DFT results

| crystal | space group | system | measured | method | remark | result |
|---|---|---|---|---|---|---|
| Sr10MgRu4O20 | I4/m | - | - | r²SCAN | - | CBM effective mass 4.60 m_e |
| Tl2Cu2NpS4 | C2/m | - | - | r²SCAN | - | magnetic moment 0.3 μ_B/atom |
| BiTeCl | P63mc | - | - | HSE06+D3 | - | magnetic moment 0.0 μ_B/atom |
| La2NiSe | Cmcm | - | - | r2SCAN+rVV10 | - | Se 4p orbital occupancy per atom 4.4; mean energy of the filled selenium 4p states measured from the Fermi level -4.31 eV |
| Cs3Rb2ReO6 | C2/m | - | - | r²SCAN | - | calculated minimum direct band gap with spin-orbit coupling 2.65 eV |
| Sc2FeAuC | P4/mmm | - | - | r²SCAN | - | reflectivity at 450 nm 43 %; reflectivity at 550 nm 47 %; reflectivity at 633 nm 44 %; reflectivity at 650 nm 44 % |
| K2ReH9 | P-62m | electrons | - | r2SCAN+SOC | - | thermopower at 600 K for a doping level of 1e+18 cm⁻³ -804 μV/K; thermopower at 600 K for a doping level of 1e+19 cm⁻³ -606 μV/K; thermopower at 600 K for a doping level of 1e+20 cm⁻³ -407 μV/K; thermopower at 600 K for a doping level of 1e+21 cm⁻³ -206 μV/K |
| AlxGa1−xAs (x = 0.6875)–Al0.3125Ga0.6875As0.8125P0.1875 heterointerface (substrate: GaAs(110)) | - | - | - | HSE06+SOC | - | band offset CBM(second layer) − CBM(first layer) 0.039 eV; band offset VBM(first layer) − VBM(second layer) -0.152 eV; calculated Eg(first layer) 1.950 eV; calculated Eg(second layer) 1.836 eV |
| RbLiSr2Br6 | R3 | - | - | r2SCAN+rVV10 shifted to the HSE06 gap | - | long-wavelength refractive index 1.70; electronic dielectric constant 2.87; index of refraction n for 589 nm light 1.72; static electronic birefringence 0.007; birefringence at 589 nm 0.008; Abbe no. 36 |
| Ta6O13(TeO3)2 | P63/m | O monovacancy, Wyckoff position 12i (0.06, 0.63, 0.56), at the chemical potential limit that most favours the defect | - | r2SCAN+rVV10 with HSE06 band edges | - | defect formation energy with EF halfway between the VBM and CBM 1.29 eV |
| AgBiOS | P4/nmm | - | band gap 1.5 eV (tetragonal ZrSiCuAs type, powder, diffuse reflectance UV-Vis) | HSE06 | - | calculated smallest direct band-gap energy Eg,dir 1.70 eV; calculated band gap including spin-orbit coupling 1.12 eV; calculated minimum direct band gap with spin-orbit coupling 1.43 eV |
| MgAgAs-type TmAuSn | - | - | - | HSE06 | - | undoped Seebeck coefficient at 300 K 17 μV/K; undoped Seebeck coefficient at 600 K 5 μV/K; undoped Seebeck coefficient at 900 K 3 μV/K |
| Sr4Au2N | I4/mmm | neutral N monovacancy, 35-atom host supercell, chemical potentials taken from the elemental phases | - | rev-vdW-DF2 | doubtful: it includes the strain energy of another functional's geometry | defect formation energy 1.4 eV |
| Cs2Ba4NiZn4Si29 | I-4 | - | - | r²SCAN | - | volume per atom 21 A^3/atom |
| Sr3Al2Si2 | Immm | - | - | r²SCAN | - | second-order elastic constant C44 29.2 GPa; second-order elastic constant C55 30.3 GPa; second-order elastic constant C66 36.5 GPa |
| Sc3Hf2ZrN6 | C2/m | - | - | r²SCAN | - | Sc 3d partial density of states at the Fermi level per eV per Sc atom 0.30; Hf 5d partial density of states at the Fermi level per eV per Hf atom 0.35; Zr 4d partial density of states at the Fermi level per eV per Zr atom 0.56; N 2p partial density of states at the Fermi level per eV per N atom 0.079 |
| Pb2Cu(BO3)2 | P21/c | - | - | r²SCAN | - | calculated VBM–CBM gap 1.5 eV |
| BaIr2GeAs | I4mm | - | - | r²SCAN | - | volume-normalised absorption cross-section of a small spherical particle in water over 400–700 nm 16 μm²/μm³; volume-normalised absorption cross-section of a small spherical particle in water over 700–1350 nm 5.0 μm²/μm³ |
| Na2MnSiO4 | Pc | - | - | r2SCAN+U | - | calculated smallest direct band-gap energy Eg,dir 3.07 eV |
| UReB4 | Cmmm | - | - | r²SCAN | - | second-order elastic constant C11 592 GPa; second-order elastic constant C12 80.6 GPa; second-order elastic constant C13 128 GPa; second-order elastic constant C22 553 GPa; second-order elastic constant C23 141 GPa; second-order elastic constant C33 449 GPa |
| BaCu(CO3)F2 | Pbcm | at 300 K | - | r²SCAN | - | a-axis lattice thermal conductivity 1.3 W m⁻¹ K⁻¹; phonon thermal conductivity along b 1.7 W m⁻¹ K⁻¹; κph ∥ c 1.7 W m⁻¹ K⁻¹ |
| BaLa2Ir | R-3m | - | - | PBEsol | - | volume per atom 38 A^3/atom |
| rhombohedral Sb(0001)/tetragonal ZrO2(101) junction | - | - | - | r2SCAN+rVV10 | this method failed a lab check: work of separation | ideal work of separation 0.357 J m-2 |
| MgIn5 | P-6m2 | - | - | r²SCAN | - | unscreened Drude ħω_p 8.41 eV; lowest of the three principal unscreened plasma energies 8.03 eV; ħω of the lowest plasmon 11.10 eV; plasmonic quality factor −ε1/ε2 at 633 nm 3.3; percentage of solar radiation absorbed by an opaque slab 8 %; luminous transmittance T_lum for a 10 nm thin film 15 % |
| wurtzite CuH | - | - | formation enthalpy 5.1 kcal/mol (298 K) | r2SCAN0 | - | E_f 0.0 eV/atom |
| NaAc(CN2)2 | I422 | - | - | r²SCAN | - | CBM effective mass 0.81 m_e |
| Hf2FeNiBi2 | I-42d | at 600 K | - | r²SCAN | - | a-axis lattice thermal conductivity 7.7 W m⁻¹ K⁻¹; phonon thermal conductivity along b 7.7 W m⁻¹ K⁻¹; κph ∥ c 7.6 W m⁻¹ K⁻¹ |
| TiPt2S2Se4 | P3m1 | 1 GPa | - | r2SCAN+D3(BJ) | - | softest optical mode frequency at q = 0 (negative if unstable) 26.71 cm-1 |
| BaAu2Si | Pmmn | - | - | PBEsol | - | volume per atom 24 A^3/atom |
| GaV3O9 | C2/c | hole carriers | - | HSE06+SOC | The holes are so heavy that they may hop rather than move in bands, which the calculation assumes | highest power factor normalised by the relaxation time at 300 K 8.3 ×10¹⁰ W/(m K² s); highest power factor normalised by the relaxation time at 600 K 9.2 ×10¹⁰ W/(m K² s); highest power factor normalised by the relaxation time at 900 K 9.7 ×10¹⁰ W/(m K² s) |
| ScSeCl | F-43m | - | - | vdW-DF-C09 | - | harmonic average of the effective mass of holes over crystal directions 0.543 m_e; stiffness matrix element C11 173.5 GPa; stiffness matrix element C12 22.26 GPa; stiffness matrix element C44 -3.27 GPa |
| SrMgO2 | Pnma | - | - | HSE06 | - | electronic dielectric constant 3.21; refr. index 1.79; linear birefringence 0.007; reflectivity below the band gap 0.080; αel 5.59 Å³ per formula unit |